DFT results

* barium metaniobate (BaNb₂O₆) (Pbam, orthorhombic): N12 volume 13.6 Å³/atom; vs lab value: BaNb2O6 (P21/c): volume = 13.86 Å³/atom (diffraction)
* SrAl2P2 (R-3m): CAM-B3LYP volume 22.9 Å³/atom
* Ge2STe (R3m), -1.5% biaxial strain in the (0001) plane: MACE-MPA-0 (machine-learned potential) (remark: doubtful: it relaxed to a cell whose proportions differ from the given one's by over 8%) volume 24.8 Å³/atom
* Mg₃ZnO₄ (Pmmm, orthorhombic), +2% isotropic strain within the (100) plane: rigid-ion Morse (force field) volume 9.7 Å³/atom
* Zr₅TaGe₄ (P4/m, tetragonal): GAM volume 18.7 Å³/atom
* Rb₂NaAgTiSe₄ (C222, orthorhombic): rMS-RPBEl volume 34.4 Å³/atom
* Sn₃Si₅ (R3m, rhombohedral), under an applied pressure of 4 GPa: DFT (PBEsol) volume 23.8 Å³/atom
* MoGeSi (Pnma, orthorhombic): r2SCAN meta-GGA volume 14.2 Å³/atom
* Ag₂HgSnS₃Se (Cm, monoclinic), +1% axial strain in the [010] direction: PET-MAD-S 1.6 (machine-learned potential) volume 25.6 Å³/atom
* Pt₆AlGa (R-3m, rhombohedral), superlattice, 2/2 stacking: DFT (PBEsol) volume 14.6 Å³/atom
* ZrNb₂Al₂ (P4/mbm, tetragonal): HSE06 hybrid DFT volume 17.9 Å³/atom
* Ag₄Sb (C2/m, monoclinic): r2SCAN meta-GGA volume 19.0 Å³/atom